| Compound | Space group | Case | Functional | Remark | Result | observed |
|---|---|---|---|---|---|---|
| C-type Nd<sub>2</sub>O<sub>3</sub> | - | - | r2SCAN meta-GGA | - | dν/dP of the highest-wavenumber mode 5.9 cm-1/GPa; γ<sub>i</sub> of the highest-frequency mode 1.43; smallest Gruneisen parameter of phonon modes at 50 cm-1 and above -1.3; modulus of volume elasticity 133 GPa | Nd2O3 (P-3m1): bulk modulus = 136 GPa (powder, high-pressure equation of state) |
| Sc3 Si1 | #86 | - | r2SCAN meta-GGA | - | average volume of scandium atoms by Bader partitioning 17.4 Å^3; average volume of silicon atoms by Bader partitioning 34.0 Å^3 | - |
| Sc/InGaP<sub>2</sub> (001) Schottky contact | - | - | r2SCAN meta-GGA | - | interface energy -3.69 J m-2 | - |
| Al1 B1 Ga1 In1 P4 | #6 | -1.2% uniaxial strain along [001] | r2SCAN meta-GGA | - | strain energy 1.380 meV per atom; uniaxial stress σ (positive in tension) -1.896 GPa | - |
| Fe3 Ni1 V12 | #47 | - | r²SCAN + spin-orbit coupling | - | Ni orbital moment for magnetization along the c axis 0.000 Bohr magnetons; μ<sub>orb</sub> of Ni (spins ∥ b) 0.002 Bohr magnetons | - |
| At2 Ce2 Pb1 | #164 | - | r²SCAN+rVV10 | - | ab-plane hole mass 22 m0 | - |
| Au1 Ni1 Pd1 Sn2 | #156 | substitutional Bi on the Sn site (next to 3 Ni and 3 Pd), 1 in 12 | rMS-RPBEl | - | near-Fermi-level density of states (DOS, window half-width ≈ 0.4 eV) 0.374 states/eV per atom | - |
| C2 Co3 | #164 | - | r2SCAN meta-GGA | - | ΔE<sub>f</sub> 0.3 eV atom⁻¹ | - |
| Nb3Ir2Pt | P4/mmm | - | r2SCAN meta-GGA | - | ΔE<sub>f</sub> -0.6 eV atom⁻¹ | - |
| Ti3Si | P63/mmc | - | r²SCAN, from the Fermi surface | - | directionally averaged Drude plasma energy 2.83 eV | - |
| Cs2GeW3O12 | C2 | - | r2SCAN meta-GGA | - | W 5d electron count per atom (filled states) 3.1; centroid of the occupied W 5d PDOS (E<sub>VBM</sub> = 0) -4.20 eV; O 2p electron count per atom (filled states) 4.9; centroid of the occupied O 2p PDOS (E<sub>VBM</sub> = 0) -2.40 eV | - |
| Ag2 P1 Se5 | #1 | - | r²SCAN+rVV10 | - | elastic tensor component C<sub>45</sub> -0.7 GPa; elastic tensor component C<sub>46</sub> -1.1 GPa; elastic tensor component C<sub>56</sub> -1.5 GPa | - |
| Au/CdZnTe<sub>2</sub> (110) Schottky contact | - | - | r2SCAN meta-GGA | - | interface energy 0.64 J m-2 | - |
| Ge2 Pt2 Rh1 Y1 | #164 | - | r2SCAN meta-GGA | - | plasma energy 5.23 eV; Fermi-surface rms average of v<sub>F</sub> 6.73 ×10⁵ m/s; ρ·λ 13.2 ×10⁻¹⁶ Ω m²; lowest plasma frequency ω<sub>p</sub> 2.96 eV; ω<sub>p</sub>,max 6.06 eV; resistivity scaling figure of merit ρλ for the best axis 10.3 ×10⁻¹⁶ Ω m² | - |
| MgCrAu14 | P4/mmm | - | r2SCAN meta-GGA | - | magnetization 0.18 T; electron spin polarisation at ε<sub>F</sub> -1 % | - |
| LiLa2O3H | Immm | +1.5% shear strain between [100] and [010] | HSE06 hybrid DFT | - | nearest-neighbor distance averaged over all atoms 2.112 Å; shortest H–neighbor distance in the first coordination shell 1.778 Å; longest H bond length in the first coordination shell 1.778 Å | - |
| Cs1 Li1 O2 Zn1 | #119 | - | r2SCAN meta-GGA | doubtful | hole effective mass (harmonic mean over directions) 2.626 m0 | - |
| Cu1 Sc6 Zn5 | #65 | - | r2SCAN meta-GGA | - | average QTAIM charge of Sc 1.46 e; average QTAIM charge of Cu -1.60 e; average QTAIM charge of Zn -1.43 e | - |
| anti-K2NiF4-type Ba<sub>4</sub>As<sub>2</sub>O | - | neutral vacant O site, O-rich | r²SCAN+rVV10 | - | formation energy E<sub>f</sub> 6.0 eV | - |
| wurtzite CdSe | - | - | MS2 | - | ΔE<sub>f</sub> -0.6 eV atom⁻¹ | formation enthalpy = -136 kJ/mol (hexagonal) |
| As2 Ni4 P2 Pd1 Rh3 | #42 | - | PBEsol+DMFT | - | largest persistent d-electron local moment in the paramagnet 0.042 Bohr magnetons; maximum instantaneous local moment of a d shell 1.211 Bohr magnetons; quasiparticle mass renormalization 1.165 | - |
| Cmcm CaAg (001)/P4/nmm PrOI (001) | - | - | r²SCAN+rVV10 | this method failed a lab check: work of separation | separation work 0.30 J m-2 | - |
| Br6 Li1 Tc1 Tl1 | #163 | - | r²SCAN+rVV10 | - | nearest-neighbour bond length d(Tc–Br) 2.52 Å; nearest-neighbour bond length d(Li–Br) 2.69 Å; nearest-neighbour bond length d(Tl–Br) 3.21 Å | - |
| Cr2 Mg3 O8 | #20 | - | r²SCAN+U | - | distance to the convex hull 85 meV per atom; density 3.58 g/cm^3 | - |